{"formula": "CdZnTe2", "sg": "I-42d", "xc": "r2SCAN", "remark": "signs depend on the cell's orientation", "second-harmonic generation coefficient d14 [pm/V]": 61.4}
{"formula": "Rb3LiTl4Cl8", "sg": "C2/m", "xc": "r²SCAN+rVV10", "average Bader volume of Rb [Å³]": 27.2, "average Bader volume of Li [Å³]": 4.9, "average Bader volume of Tl [Å³]": 33.2, "average Bader volume of Cl [Å³]": 35.8}
{"formula": "O3-NaRhO2", "xc": "r2SCAN", "volume per atom [Å³/atom]": 10.7, "experiment": "volume = 10.75 Å³/atom (diffraction)"}
{"formula": "Tl(0001) on GaPO4(01−12) (berlinite structure)", "xc": "r²SCAN+rVV10", "remark": "this method failed a lab check: a work of adhesion's change between two substrates", "interface separation energy [J/m²]": 0.65, "work of adhesion (lesser of the work of separation and twice the metal surface energy) [J/m²]": 0.65, "angle of contact [°]": 67}
{"formula": "LiUO2(BO3)", "sg": "P2_1/c", "xc": "r2SCAN", "one-dimensional r.m.s. amplitude of vibration of lithium atoms at 0 K [Å]": 0.087, "one-dimensional r.m.s. amplitude of vibration of uranium atoms at 0 K [Å]": 0.028, "one-dimensional r.m.s. amplitude of vibration of boron atoms at 0 K [Å]": 0.053, "one-dimensional r.m.s. amplitude of vibration of oxygen atoms at 0 K [Å]": 0.062}
{"formula": "Ca2Mg(CO3)3", "sg": "P31c", "xc": "GW (G0W0@r²SCAN)", "calculated E_g^dir [eV]": 9.06, "quasi-particle pole strength at the valence band top": 0.80, "Z_CBM": 0.85}
{"formula": "Ni3P", "sg": "Cmcm", "xc": "r2SCAN", "L* value": 77, "colour parameter a*": 3, "yellowness (b*)": 6, "metric chroma C*_ab": 7}
{"formula": "amorphous P13Se87", "xc": "r²SCAN+rVV10", "remark": "a learned potential made the glass", "Born effective charge averaged over P atoms [e]": 1.57, "Born effective charge averaged over Se atoms [e]": -0.24}
{"formula": "C14H13CuN5O2", "sg": "P-1", "xc": "HSE06", "calculated E_g^dir [eV]": 2.78}
{"formula": "Cs3Rb2Cl3F2", "sg": "I4/mmm", "xc": "r²SCAN+rVV10", "VB1–VB2 splitting [eV]": 0.00}
{"formula": "Mn2CoPt9", "sg": "P4/mmm", "xc": "r2SCAN", "ΔH_f [eV/atom]": -0.38}
{"formula": "PdAl2F6", "sg": "Fm-3m", "case": "lattice fixed to that of PdTl2F6", "xc": "PBEsol", "remark": "doubtful", "mean clamped-ion dielectric constant": 3.702, "mean long-wavelength refractive index": 1.924}
{"formula": "Cu5Au2Al2", "sg": "C2/m", "xc": "r2SCAN", "mean Bader charge on copper atoms [e]": -0.25, "mean Bader charge on gold atoms [e]": -1.04, "mean Bader charge on aluminum atoms [e]": 1.66}
{"formula": "HfNi2Si2", "sg": "I4/mmm", "xc": "r2SCAN", "Hf 5d contribution to N(E_F) in states per eV per Hf atom": 0.66, "Ni 3d contribution to N(E_F) in states per eV per Ni atom": 0.55, "Si 3p contribution to N(E_F) in states per eV per Si atom": 0.19}
{"formula": "La6SiAs2Te3", "sg": "C2/m", "xc": "r²SCAN+rVV10", "electric field gradient (EFG) V_zz at silicon nuclei [×10²¹ V/m²]": 0.38, "electric field gradient asymmetry η at the silicon nucleus": 0.20, "electric field gradient (EFG) V_zz at arsenic nuclei [×10²¹ V/m²]": 1.07, "electric field gradient asymmetry η at the arsenic nucleus": 0.38, "As quadrupolar coupling constant C_Q (absolute value) [MHz]": 8.07, "highest-frequency As NQR line [MHz]": 4.13}
{"formula": "VNiRhGa", "sg": "I-4m2", "xc": "r2SCAN", "bare Drude plasma energy [eV]": 3.11, "minimum unscreened plasma energy over polarizations [eV]": 2.57, "lowest bulk plasmon energy [eV]": 15.26, "opaque-surface solar absorptance α_sol [%]": 43, "T_vis of a 10 nm film [%]": 14, "width of the hyperbolic region [eV]": 0.00}
{"formula": "ScSe", "sg": "P63/mmc", "xc": "r2SCAN", "Sc 3d contribution to N(E_F) in states per eV per Sc atom": 0.81, "Se 4p contribution to N(E_F) in states per eV per Se atom": 0.032}
{"formula": "Sm–AlGaN2(000-1) interface", "xc": "r2SCAN", "interface energy E_int [J/m²]": -1.76}
{"formula": "P63/mmc Zr(0001) on Pnnm PtGe2(110)", "xc": "r²SCAN+rVV10", "work of separation per unit area [J/m²]": 3.41, "shortest nearest-neighbor distance across the interface [Å]": 2.66, "work function difference (Zr minus PtGe2) [eV]": -0.18}
{"formula": "Ti4GeC2", "sg": "Cmcm", "xc": "r2SCAN", "ΔH_f [eV/atom]": -0.88}
{"formula": "La3Y13O24", "sg": "C2", "case": "free holes", "xc": "HSE06 with spin–orbit coupling", "Seebeck coefficient S at T = 600 K and doping concentration 1e+18 cm⁻³ [μV/K]": 722, "Seebeck coefficient S at T = 600 K and doping concentration 1e+19 cm⁻³ [μV/K]": 524, "Seebeck coefficient S at T = 600 K and doping concentration 1e+20 cm⁻³ [μV/K]": 326, "Seebeck coefficient S at T = 600 K and doping concentration 1e+21 cm⁻³ [μV/K]": 129}
{"formula": "Cu8ZnCoTa6O24", "sg": "R3", "xc": "r2SCAN", "volume per atom [Å³/atom]": 10.9}
{"formula": "ScZrFe2", "sg": "Fm-3m", "xc": "r2SCAN", "reflectance dip wavelength [nm]": 420, "reflectance at the dip [%]": 46}
{"formula": "NdTl3", "sg": "Pm-3m", "xc": "r2SCAN", "ε_2 at 3 eV excluding the intraband (Drude) term": 12, "ε_2 at 5 eV excluding the intraband (Drude) term": 5.0}
{"formula": "HfZrMnIr", "sg": "F-43m", "case": "neutral iridium vacancy defect, Ir-rich conditions", "xc": "r2SCAN", "formation energy before geometry optimization [eV]": 3.70}
{"formula": "Y3Pd2Cd4", "sg": "C2/m", "xc": "r2SCAN", "mean distance d_avg of the 3 nearest atoms from the Cd site [Å]": 2.920}
{"formula": "MnCrHf4Nb2N6", "sg": "P4mm", "xc": "r2SCAN", "shear elastic modulus [GPa]": 144, "Young's modulus [GPa]": 359}
{"formula": "Cu2PdF8", "sg": "C2/m", "xc": "r²SCAN+rVV10", "vertical distance between the top and bottom atoms of a layer [Å]": 2.47, "interlayer d-spacing of the bulk [Å]": 3.51, "shortest interlayer contact [Å]": 2.48}
{"formula": "RbAgAl2Cl8", "sg": "P-3", "xc": "r²SCAN+rVV10", "electric field gradient (EFG) V_zz at aluminum nuclei [×10²¹ V/m²]": 0.033, "electric field gradient asymmetry η at the aluminum nucleus": 0.00, "Al quadrupolar coupling constant C_Q (absolute value) [MHz]": 0.117, "highest-frequency Al NQR line [MHz]": 0.035}
{"formula": "Fm-3m Ag(100) on C2/m Pt3Si(11-1), fit 2", "xc": "r²SCAN+rVV10", "work of separation per unit area [J/m²]": 2.65, "shortest nearest-neighbor distance across the interface [Å]": 2.65, "work function difference (Ag minus Pt3Si) [eV]": -1.05}
{"formula": "Sc4Co3Cu", "sg": "P4/mmm", "xc": "r2SCAN", "resistivity–mean free path product along the worst axis [×10⁻¹⁶ Ω m²]": 18.6, "spin polarization P of the electric current [%]": 61}
{"formula": "Na2NiInF7", "sg": "Pnma", "xc": "r²SCAN+U", "c_V(298 K) [kJ/(kg K)]": 0.673}